Simulation summary

## monoclinic K2Si2O5 [Cc]
PET-OMATPES (a learned potential that was trained on r2SCAN), at its own relaxed structure and not DFT's results
volume per atom: 15 Å^3/atom
measured: volume 15.15 Å³/atom (150 K, diffraction)

## hexagonal SiPdGe [P-62m]
PBEsol results
volume per atom: 17 Å^3/atom

## SrPtSi2 [R-3m]
r2SCAN results
volume per atom: 21 Å^3/atom

## tetragonal ZnLa2BaS5 [I4/mcm]
HSE06 results
volume per atom: 24 Å^3/atom
measured: volume 24.20 Å³/atom (diffraction)

## orthorhombic CuSb2 [Pnnm]
r2SCAN+rVV10 results
volume per atom: 23 Å^3/atom

## tetragonal GaTi2HfC [P4/mmm]
r2SCAN results
volume per atom: 15 Å^3/atom

## orthorhombic CoVZr [Amm2]
r2SCAN results
volume per atom: 15 Å^3/atom

## rhombohedral Li4MnO6 [R3c]
PBE0 results
volume per atom: 10 Å^3/atom

## orthorhombic BiLi4K2Sb [Pmm2], ε_[001] = -1.5%, uniaxial
HSE06 results
volume per atom: 28 Å^3/atom

## zinc blende CuI
HSE06+D3 results
volume per atom: 27 Å^3/atom
measured: volume 27.74 Å³/atom (diffraction)

## Ba6BiAs2Br3 [C2/m]
r2SCAN+rVV10 results
volume per atom: 40 Å^3/atom

## cubic Ti2Sc2O7 [Fd-3m]
r2SCAN results
volume per atom: 11 Å^3/atom

## monoclinic Rh5Co [P2/m]
r2SCAN results
volume per atom: 13 Å^3/atom

## orthorhombic Ga3InP4 [Amm2]
r2SCAN+D3(BJ)-ATM results
volume per atom: 23 Å^3/atom

## Zr5NbC5 [C2/m]
r2SCAN results
volume per atom: 14 Å^3/atom

## TaAu2 [P4/nmm]
r2SCAN results
volume per atom: 18 Å^3/atom